1. Cr3PdTe8 (R-3m): r2SCAN+rVV10 density of states at the Fermi energy 0.39 per eV per atom
2. Ag2AsPS4 (P1): r2SCAN+rVV10 and r2SCAN (remark: signs depend on the cell's orientation) e11 -0.29 C/m2, e12 -0.03 C/m2, e13 -0.08 C/m2, e14 0.00 C/m2, e15 0.02 C/m2, e16 0.00 C/m2
3. SnNi6Sb (Pmm2): DFT (r2SCAN) ρλ figure of merit along the worst transport axis 14.9 ×10⁻¹⁶ Ω m²
4. Mo3Ta (P4/mmm): DFT (LDA) V/N 15.5 Å^3/atom
5. C3H10Cl5Hg2N (P-1): hybrid DFT (HSE06) calculated lowest direct bandgap 4.25 eV, calculated Eg^SOC 4.14 eV, calculated smallest same-k valence-to-conduction gap with SOC 4.23 eV
6. CuIrGd (Imma): DFT (r2SCAN) μ0M 1.62 T, electron spin polarisation at εF 20 %
7. AlGaIn2Sb4 (P-4m2): DFT (PBEsol) second-order elastic constant C44 30.37 GPa, polycrystalline Poisson's ratio ν (Hill average) 0.282, empirically predicted hardness HV 3.547 GPa, polycrystalline longitudinal sound velocity 3.811 km/s, transverse wave speed cT in a polycrystalline solid 2.099 km/s, θD from the mean sound velocity 220.2 K
8. As2S2Se (R3m), -1% biaxial strain parallel to (0001): HLE17 (remark: doubtful) harmonic average of the effective mass of holes over crystal directions 1.197 m_0
9. Hf2N2Se (P6_3/mmc): r2SCAN+SOC (remark: The undoped crystal's own electrons and holes change the coefficient by 10 μV/K or more up to 10¹⁸ per cm³ at 900 K, and the second set's often at heavier doping and lower temperature too. Those values hang on the gap, and on giving electrons and holes the same relaxation time. r2SCAN usually makes a gap too narrow) Seebeck coefficient at zero doping and 900 K with 1/τ(E) ∝ DOS(E) -132 μV K⁻¹
10. double perovskite barium nickel tungstate: hybrid DFT (HSE06) calculated electronic band gap 4.54 eV; vs measured: band gap = 3.2 eV (powder, UV-visible diffuse reflectance)
11. TiCuGd2O6 (P2_1/c): r2SCAN+U theoretical density 7.40 g/cm^3, E_hull (compound itself excluded from the hull) 33 meV/atom
12. CdPb5Se3Te3 (P3m1): hybrid DFT (HSE06) calculated lowest direct bandgap 1.098 eV
13. La3Ni2As2N3 (I4/mmm), (112) surface, ending in As over LaN: DFT (r2SCAN) directionally averaged tensile surface stress 0.9 N/m
14. Co6Ti7 (R-3m): DFT (r2SCAN) volume dependence of the magnetic moment, ∂ln m/∂ln V 11.1, bulk modulus 159 GPa
15. Sc6CS5 (C2/m): DFT (r2SCAN) stiffness matrix element C11 198 GPa, stiffness matrix element C12 54.9 GPa, stiffness matrix element C13 66.8 GPa, stiffness matrix element C22 194 GPa, stiffness matrix element C23 65.9 GPa, stiffness matrix element C33 188 GPa
16. ZnYSn2 (I4/mmm): MS-PBEl (remark: doubtful: it includes the strain energy of another functional's geometry) ΔHf -0.48 eV atom⁻¹
17. CeLiCsS3 (P2_1/m): r2SCAN+rVV10 calculated lowest direct bandgap 1.29 eV
18. ZB indium phosphide, complex formed by H in an interstitial position and Si incorporated on the In sublattice: DFT (r2SCAN) metastable (2+/+) double donor level above the valence band 0.83 eV, metastable (+/0) donor level above the valence band 0.14 eV
19. MnVSrP2 (I-4m2): DFT (r2SCAN) μ0M 0.24 T, electron spin polarisation at εF -95 %
20. Ti3AsN (Cmcm): DFT (r2SCAN) V/N 13.2 Å^3/atom
21. GaRh5La2B2 (P4/mbm): DFT (r2SCAN) imaginary dielectric function ε2 (interband only) at 0.5 eV 46, imaginary dielectric function ε2 (interband only) at 0.75 eV 38, imaginary dielectric function ε2 (interband only) at 1 eV 20, imaginary dielectric function ε2 (interband only) at 1.25 eV 14, imaginary dielectric function ε2 (interband only) at 1.5 eV 13, imaginary dielectric function ε2 (interband only) at 2 eV 17
22. NbBO4 (I41/amd), (101) surface: band alignment (HSE06, as a correction to r2SCAN+rVV10) (remark: about 0.7 eV less on a face of like energy) lower of the electron and hole barrier heights from silicon calculated with HSE06 0.51 eV, ΔEc relative to Si (HSE06, lowest-energy surface) 0.51 eV
23. La4CNCl2 (P2/m): DFT (r2SCAN) reflectivity at 450 nm 18 %, reflectivity at 550 nm 17 %, reflectivity at 633 nm 33 %, reflectivity at 650 nm 36 %
24. ULi2Cs2Te4 (C2/m): r2SCAN+rVV10 largest magnetic moment from the spin density integrated over an atomic sphere 2.23 μ_B